Simulation summary

crystal	space group	system	experiment	method	remark	result
K3Bi2(AsO4)3	C2/c	-	-	r²SCAN	-	electron m* at 8° relative to the c axis 0.94 m_0; electron effective mass along [010] 0.98 m_0; mn* at 8° to the bc-plane normal 4.3 m_0
Gd2(C2O4)(HPO3)2·4H2O	P-1	-	-	r²SCAN	-	average net Bader charge per Gd atom 2.31 e; average net Bader charge per H atom 0.39 e; average net Bader charge per C atom 1.76 e; average net Bader charge per P atom 3.67 e; average net Bader charge per O atom -1.38 e
C2H6Hg	P21/c	-	-	vdW-DF2	doubtful	hole conductivity effective mass (directional harmonic mean) 2.300 m_0
BaCaVF6	P-31c	-	-	r²SCAN+U shifted to the HSE06 gap	-	refractive index for 589 nm light polarised normal to the c axis 1.47; refractive index nc at 589 nm 1.46
Co4 Ni1 Rh1	P-1	-	-	r²SCAN	-	magnetization 1.55 T; Fermi-level spin polarization -71 %
magnesium germanium nitride	Cm	-	MgGeN2 (Pna21): density = 4.41 g/cm³ (X-ray density, X-ray powder diffraction)	r²SCAN	-	shear modulus of elasticity 86.6 GPa; Young's modulus of elasticity 220 GPa; transverse contraction ratio 0.27; density 4.40 g/cm3; bulk modulus (K) 159 GPa; universal elastic anisotropy (AU) 1.5
Hf2 Ta1 Te6	C2/m	-	-	HSE06+D3(BJ)	-	calculated electronic band gap 0.00 eV
Ag2 Cl8 Sr1 Zr1	P-1	-	-	HSE	-	calculated electronic band gap 3.33 eV
hexagonal indium zinc sulfide	P-3m1	at 300 K	-	r²SCAN+rVV10	-	ω at 50% κph accumulation 47 cm-1; ω at 90% κph accumulation 84 cm-1
ordered Ba1.5Ca0.5Si	Ibam	native Si interstitial	-	r²SCAN with HSE06 band edges	further charges may be stable	unpaired electron count at charge +1 1; unpaired electron count at charge -1 1
Na2Ni(PO4)F	P21/c	-	-	r²SCAN+U shifted to the HSE06 gap	-	refractive index in the long-wavelength limit 1.58; high-frequency dielectric constant ε∞ 2.51; refractive index at 589 nm 1.60; Δn(λ → ∞) 0.011; birefringence Δn at 589 nm 0.012; Abbe number 63
Li2AgZnF8	Cmmm	-	-	r²SCAN	-	imaginary part of the dielectric constant due to interband transitions at 3 eV 2.3; imaginary part of the dielectric constant due to interband transitions at 5 eV 0.98
Ir3 Ni1 Ru2	C2/m	-	-	r²SCAN	-	unscreened free-carrier plasma energy ħω_p 6.11 eV; minimum principal-axis bare plasma energy ħω_p,min 5.73 eV; localised surface plasmon Q factor (−ε1/ε2) for 633 nm light 0.72; solar absorptance αs (opaque) 21 %; T_vis of a 10 nm film 9 %; width of the photon-energy range with hyperbolic dispersion 0.00 eV
zinc monoxide	P63mc	Cu replacing Zn, site 2b at 1/3 2/3 0.83, in the growth that favours it most	-	r²SCAN with HSE06 band edges	-	energy of formation for net charge 0 with the electron chemical potential at the VBM 0.82 eV; energy of formation for net charge -1 with the electron chemical potential at the VBM 3.37 eV
Mn1 Mo5 Ta6(001) slab	Immm	-	-	r²SCAN	-	surface energy 2.77 J m⁻²
Ba1 Cu1 O5 Yb2	Pnma	-	-	r²SCAN	-	size of the spin moment per ytterbium atom with spin-orbit interaction included 0.82 Bohr magnetons; size of the spin moment per copper atom with spin-orbit interaction included 0.60 Bohr magnetons
dicopper oxide	Pn-3m	complex of N replacing O and Cl replacing O	-	r²SCAN	Cl_O–N_O(-1) has rearranged away from the named sites; Cl_O–N_O can rearrange into a lower defect	acceptor level (0/-) above Ev 0.59 eV
Bi1 In1 Nb2 Rh2	I-42d	-	-	r²SCAN	-	K/G 2.67; speed of sound (longitudinal) 4.89 km/s; transverse sound velocity 2.44 km/s; Debye-averaged speed of sound 2.74 km/s; T_Debye 300 K; minimum lattice thermal conductivity κ_min 0.74 W m-1 K-1
B6 Ge2 O16 Sr3	P-1	-	-	an estimate of Ce³⁺'s light (r²SCAN+U ΔSCF and a learned potential's force constants, scaled to measurement)	-	predicted energy of the 5d–4f luminescence of Ce³⁺ 3.38 eV
Ag1 S8 Ti4	C2/m	-	-	r²SCAN	-	bare plasma frequency ωpl 2.15 eV; Fermi velocity vF (rms) 2.79 ×10⁵ m/s; ρ0 × λ 31.7 ×10⁻¹⁶ Ω m²; ωp,min 1.19 eV; max. plasma freq. 2.51 eV; product of resistivity and electron mean free path along the most favourable axis 23.8 ×10⁻¹⁶ Ω m²
Cs2 Pb1 S4 Sn2	C2/m	-	-	r²SCAN+rVV10	-	mn* at 6° to the bc-plane normal 0.31 m_0; electron effective mass along [010] 0.84 m_0; electron m* at 6° relative to the c axis 1.3 m_0
tristrontium tungstate	P21/c	electron carriers	-	r²SCAN with spin–orbit coupling	-	thermopower at 900 K for a doping level of 1e+18 cm⁻³ -739 uV/K; thermopower at 900 K for a doping level of 1e+19 cm⁻³ -541 uV/K; thermopower at 900 K for a doping level of 1e+20 cm⁻³ -345 uV/K; thermopower at 900 K for a doping level of 1e+21 cm⁻³ -164 uV/K
orthorhombic bismuth metasilicate	Cmc21	-	-	r²SCAN	-	optical dielectric constant calculated with r2SCAN 4.45
La1 Mg3 Pd1	P21/m	-	-	r²SCAN	-	volume-specific absorption cross-section σ_abs/V of a small sphere in H₂O (400–700 nm) 22 μm²/μm³; volume-specific absorption cross-section σ_abs/V of a small sphere in H₂O (700–1350 nm) 4.3 μm²/μm³
F5 K3 Np1 O2	I41/a	-	-	r²SCAN+U	-	ΔE_hull 0.0 meV per atom; density 4.29 g/cm3
Tm6UO12	R-3	interstitial H	-	r²SCAN with HSE06 band edges	further charges may be stable; 4f levels left out	donor level (+/0) above Ev 2.68 eV; donor level (+/0) below Ec 1.04 eV
P63/mmc MoTe2(0001) on P-3m1 Ge2As2Te5(0001)	-	-	-	r²SCAN+rVV10 with HSE06 band edges	-	ΔEv (film relative to the substrate) -0.44 eV; ΔEc (film relative to the substrate) 0.32 eV
Ba2Cu3O4Cl2	I4/mmm	(103) surface, ending in half a plane of Cu over O2Cl	-	r²SCAN	-	sphere-integrated magnetic moment of the topmost copper atoms 0.05 Bohr magnetons
Ni2 Sn4 Y3	C2/m	-	-	r²SCAN	-	bare plasma frequency ωpl 2.94 eV; Fermi velocity vF (rms) 3.80 ×10⁵ m/s; ρ0 × λ 23.3 ×10⁻¹⁶ Ω m²; ωp,min 1.87 eV; max. plasma freq. 3.58 eV; product of resistivity and electron mean free path along the most favourable axis 16.6 ×10⁻¹⁶ Ω m²
Er1 P2 Ru2	I4/mmm	-	-	r²SCAN	-	5d-projected local density of states at the Fermi level per eV per erbium atom 0.39; 4d-projected local density of states at the Fermi level per eV per ruthenium atom 0.45; 3p-projected local density of states at the Fermi level per eV per phosphorus atom 0.13
eta-Ti3NiAl2N	-	-	-	r²SCAN	-	first moment of the normalized titanium partial phonon density of states 248 cm-1; first moment of the normalized nickel partial phonon density of states 200 cm-1; first moment of the normalized aluminum partial phonon density of states 333 cm-1; first moment of the normalized nitrogen partial phonon density of states 495 cm-1
C13H9ClN2O2S	P-1	-	-	r²SCAN+rVV10	-	main component Vzz of the EFG tensor at S 2.32 ×10²¹ V/m²; quadrupole asymmetry parameter for sulfur 0.90; S quadrupolar coupling constant CQ (absolute value) 3.89 MHz; frequency of the uppermost S NQR line 2.19 MHz; main component Vzz of the EFG tensor at Cl 34.7 ×10²¹ V/m²; quadrupole asymmetry parameter for chlorine 0.10